Simulation summary

[LDA] monoclinic ZnAl4O7 in C2/c: calculated widest gap near the Fermi level = 3.901 eV, calculated gap between filled and empty levels = 3.901 eV
[r2SCAN] rhombohedral Mg3MnCo8 in R3m: magnetisation = 1.29 T, spin polarisation at Fermi level = -58 %
[r2SCAN+rVV10] cubic NdPdBi (100)/tetragonal BPO4 (100) interface: work of separation = 0.738 J/m², shortest distance across = 2.15 Å, interface dipole = -2.00 eV
[r2SCAN] orthorhombic CaLaAu10 in Pmmm: resistivity times mean free path along worst axis = 25.5 ×10⁻¹⁶ Ω m²
[r2SCAN] orthorhombic cadmium orthogermanate in Fddd: volume = 13 Å³/atom; vs experiment: Cd2GeO4 (Pnma): volume = 13.54 Å³/atom (diffraction)
[HSE06+SOC] hexagonal BaHgSn in P63/mmc, conduction electrons: Seebeck coefficient at 300 K (doping 1e+18 per cm³) = 7 μV/K, Seebeck coefficient at 300 K (doping 1e+19 per cm³) = 4 μV/K, Seebeck coefficient at 300 K (doping 1e+20 per cm³) = -37 μV/K, Seebeck coefficient at 300 K (doping 1e+21 per cm³) = -42 μV/K
[LDA] trigonal MgTlAsCl6 in P312: lowest optical phonon at the zone centre (negative if imaginary) = 27.96 cm⁻¹
[r2SCAN] tetragonal Mn6RhPt in P4/mmm: colour CIELAB (L*) = 82, colour CIELAB (a*) = -1, colour CIELAB (b*) = 4, colour CIELAB (C*) = 4
[r2SCAN+rVV10 with HSE06 band edges] Fm-3m Cu(100) on Pm-3m RbAu(100) (remark: this method failed a lab check: a barrier's change between two metals on one substrate): electron barrier = -0.0707 eV, hole barrier = 0.251 eV
[r2SCAN] tetragonal Ca2Pd5Sb2 in P4/mmm: mean Bader basin volume (Ca) = 13.8 Å³, mean Bader basin volume (Pd) = 21.4 Å³, mean Bader basin volume (Sb) = 24.9 Å³
[PBEsol] rhombohedral Ba2PdGa in R3m: lowest optical phonon at the zone centre (negative if imaginary) = 49.85 cm⁻¹
[r2SCAN] monoclinic CuAuSb4 in P21/c: mean Bader charge (Cu) = -0.10 e, mean Bader charge (Au) = -0.69 e, mean Bader charge (Sb) = 0.20 e